| formula | space group | case | functional | remark | result | expt. |
|---|---|---|---|---|---|---|
| orthorhombic Mg14NiMnO16 | Pmmm, No. 47 | - | r²SCAN+U | - | heat capacity at 50 K and constant volume 19 J/(mol K); heat capacity at 100 K and constant volume 144 J/(mol K); heat capacity at 200 K and constant volume 442 J/(mol K); heat capacity at 298 K and constant volume 595 J/(mol K); heat capacity at 600 K and constant volume 739 J/(mol K); heat capacity at 1000 K and constant volume 778 J/(mol K) | - |
| MnPt2Zn2 | Cmmm | - | r2SCAN | - | E_above_hull 77 meV per atom; energy of cohesion 4.04 eV per atom; electronic DOS g(EF) 0.30 per eV per atom; γ_band 3.55 mJ/(mol K²); density ρ 13.27 g/cm³; formation energy per atom including spin-orbit coupling -0.511 eV per atom | - |
| PtPdNi2 | - | (11-20) film, ~8 Å thick | PBEsol+DMFT | - | Sommerfeld coefficient γ 49.20 mJ/(mol K²) | - |
| orthorhombic Hf6WZn5 | Cmmm, No. 65 | - | r2SCAN | - | E_above_hull 16 meV per atom; energy of cohesion 4.67 eV per atom; electronic DOS g(EF) 0.63 per eV per atom; γ_band 17.8 mJ/(mol K²); density ρ 12.23 g/cm³; formation energy per atom including spin-orbit coupling -0.211 eV per atom | - |
| MoZn7 | Fm-3m | - | r2SCAN | - | E_above_hull 23 meV per atom; energy of cohesion 2.01 eV per atom; electronic DOS g(EF) 0.27 per eV per atom; γ_band 5.20 mJ/(mol K²); density ρ 8.05 g/cm³ | - |
| hexagonal BaMnSe3 | P63/mmc, No. 194 | - | r²SCAN+rVV10 | - | E_above_hull 29 meV per atom; energy of cohesion 4.11 eV per atom; electronic DOS g(EF) 0.08 per eV per atom; γ_band 0.90 mJ/(mol K²); density ρ 5.70 g/cm³ | - |
| melilite-type Ba2MgGe2O7 | - | - | r2SCAN | - | volume V at T = 300 K 16.49 Å³/atom; ρ(300 K) 4.67 g/cm³; static bulk modulus 81 GPa; K(T = 0 K) 79 GPa; K(T = 300 K) 78 GPa; Cp(300 K) 233 J/(mol K) | - |
| tetragonal barium dioxide (BaO2) | I4/mmm, No. 139 | - | r²SCAN, harmonic | - | upper bound over lower bound of the lowest forbidden phonon frequency range (DFT-r2SCAN, 1 if there is none) 2.56; zero-point energy (r2SCAN) 46.6 meV per atom; vibrational contribution to the entropy at 298 K using the r²SCAN functional 89.4 J/(mol K) | standard entropy 22.25 cal/(mol K) (298 K) |
| cubic Ru2AlSi | Fm-3m, No. 225 | - | PBEsol+DMFT | - | Sommerfeld coefficient γ 4.208 mJ/(mol K²) | - |
| orthorhombic Y2AlGe3 | Pnma, No. 62 | - | r2SCAN | - | E_above_hull 6 meV per atom; energy of cohesion 4.63 eV per atom; electronic DOS g(EF) 0.35 per eV per atom; γ_band 4.92 mJ/(mol K²); density ρ 5.54 g/cm³ | - |
| trigonal Bi2SnTe5 | P-3m1, No. 164 | - | PET-MAD, harmonic, on a structure that the potential relaxed and DFT didn't | - | upper edge divided by lower edge of the lowest-frequency gap in the phonon spectrum computed with a machine-learning force field (1 without a gap) 1; zero-point energy from a machine-learned potential 14.9 meV per atom; MLIP vibrational entropy S_vib at 298 K 406.4 J/(mol K) | - |
| tetragonal Li5Hg4Pb | P4/mmm, No. 123 | - | r2SCAN | - | E_above_hull 4 meV per atom; energy of cohesion 1.62 eV per atom; electronic DOS g(EF) 0.30 per eV per atom; γ_band 7.1 mJ/(mol K²); density ρ 9.22 g/cm³; formation energy per atom including spin-orbit coupling -0.397 eV per atom | - |
| monoclinic Ag3CrF7 | Cm, No. 8 | - | r2SCAN | - | E_above_hull 25 meV per atom; energy of cohesion 3.58 eV per atom; electronic DOS g(EF) 0.53 per eV per atom; γ_band 13.8 mJ/(mol K²); density ρ 5.70 g/cm³ | - |
| monoclinic ZrAu2Zn6 | C2/m, No. 12 | - | r2SCAN | - | E_above_hull 65 meV per atom; energy of cohesion 2.59 eV per atom; electronic DOS g(EF) 0.30 per eV per atom; γ_band 6.48 mJ/(mol K²); density ρ 10.26 g/cm³; formation energy per atom including spin-orbit coupling -0.227 eV per atom | - |
| monoclinic Be2B2O5 | Cm, No. 8 | - | r²SCAN, harmonic | - | upper bound over lower bound of the lowest forbidden phonon frequency range (DFT-r2SCAN, 1 if there is none) 1; zero-point energy (r2SCAN) 127.1 meV per atom; vibrational contribution to the entropy at 298 K using the r²SCAN functional 58.5 J/(mol K) | - |
| L12 NbRu3 | - | - | PBEsol+DMFT | - | Sommerfeld coefficient γ 12.668 mJ/(mol K²) | - |
| Nb4AgAlC2 | P-6m2 | - | PBEsol+DMFT | - | Sommerfeld coefficient γ 10.512 mJ/(mol K²) | - |
| tetragonal ScRhAu2 | P4/mmm, No. 123 | - | PBEsol+DMFT | - | Sommerfeld coefficient γ 1.848 mJ/(mol K²) | - |
| rhombohedral Sc3Cu8Zn | R3m, No. 160 | - | r2SCAN | - | E_above_hull 31 meV per atom; energy of cohesion 3.94 eV per atom; electronic DOS g(EF) 0.61 per eV per atom; γ_band 17.4 mJ/(mol K²); density ρ 6.91 g/cm³ | - |
| hexagonal Lu3NiGa5 | P-62m, No. 189 | - | r2SCAN | - | E_above_hull 0.0 meV per atom; energy of cohesion 4.25 eV per atom; electronic DOS g(EF) 0.23 per eV per atom; γ_band 4.95 mJ/(mol K²); density ρ 9.59 g/cm³ | - |
| Sc2Rh6B | Fm-3m | - | PBEsol+DMFT | - | Sommerfeld coefficient γ 15.579 mJ/(mol K²) | - |
| TiTa2Cr | P4/mmm | - | r2SCAN | - | E_above_hull 107 meV per atom; energy of cohesion 5.92 eV per atom; electronic DOS g(EF) 1.28 per eV per atom; γ_band 12.12 mJ/(mol K²); density ρ 11.88 g/cm³; formation energy per atom including spin-orbit coupling 0.089 eV per atom | - |
| monoclinic Cs2Se3S2 | C2/m, No. 12 | - | r²SCAN+rVV10 | - | E_above_hull 79 meV per atom; energy of cohesion 2.94 eV per atom; electronic DOS g(EF) 0.06 per eV per atom; γ_band 0.91 mJ/(mol K²); density ρ 3.88 g/cm³ | - |
| orthorhombic CuMnRhSe4 | Imma, No. 74 | - | r2SCAN | - | E_above_hull 0.0 meV per atom; energy of cohesion 3.81 eV per atom; electronic DOS g(EF) 0.36 per eV per atom; γ_band 6.02 mJ/(mol K²); density ρ 6.44 g/cm³ | - |
| BaSr2Al2Sn2 | Immm | - | r2SCAN | - | E_above_hull 0.0 meV per atom; energy of cohesion 3.39 eV per atom; electronic DOS g(EF) 0.30 per eV per atom; γ_band 4.90 mJ/(mol K²); density ρ 4.31 g/cm³; formation energy per atom including spin-orbit coupling -0.634 eV per atom | - |
| orthorhombic Sr2RhPdSn4 | Amm2, No. 38 | - | r2SCAN | - | E_above_hull 5 meV per atom; energy of cohesion 3.97 eV per atom; electronic DOS g(EF) 0.39 per eV per atom; γ_band 7.28 mJ/(mol K²); density ρ 7.15 g/cm³; formation energy per atom including spin-orbit coupling -0.693 eV per atom | - |
| tetragonal Ca2Au3Zn4Ge | P-4m2, No. 115 | - | r2SCAN | - | E_above_hull 67 meV per atom; energy of cohesion 2.90 eV per atom; electronic DOS g(EF) 0.37 per eV per atom; γ_band 8.8 mJ/(mol K²); density ρ 8.47 g/cm³; formation energy per atom including spin-orbit coupling -0.489 eV per atom | - |
| Ni-Zr-N-W glass (26 at.% Zr, 10 at.% N and 9 at.% W, balance Ni) | - | - | r2SCAN | a learned potential made the glass | electronic DOS g(EF) 0.67 per eV per atom; Sommerfeld parameter γ without mass enhancement 1.9 ×10⁻⁴ k_B/K per atom | - |
| SrRhZn | - | (100) film, ca. 9 Å thick, in the ordered crystal's own setting | PBEsol+DMFT | - | Sommerfeld coefficient γ 2.493 mJ/(mol K²) | - |
| cubic columbium carbide | - | - | r²SCAN with the coupling to phonons | - | electronic specific heat coefficient γ calculated with r2SCAN 3.30 mJ/(mol K²) | Sommerfeld coefficient 3 mJ/(mol K²) (from the normal state's heat capacity, on a pressed powder) |
| trigonal Al3NiPt | P3m1, No. 156 | - | PBEsol+DMFT | - | Sommerfeld coefficient γ 2.565 mJ/(mol K²) | - |
| tetragonal HoAgTe2 | P-421m, No. 113 | - | r²SCAN+rVV10 | - | 50 K vibrational entropy 39.6 J/(mol K); 100 K vibrational entropy 90.0 J/(mol K); 200 K vibrational entropy 152.8 J/(mol K); 298 K vibrational entropy 191.6 J/(mol K); 600 K vibrational entropy 260.8 J/(mol K); 1000 K vibrational entropy 311.6 J/(mol K) | - |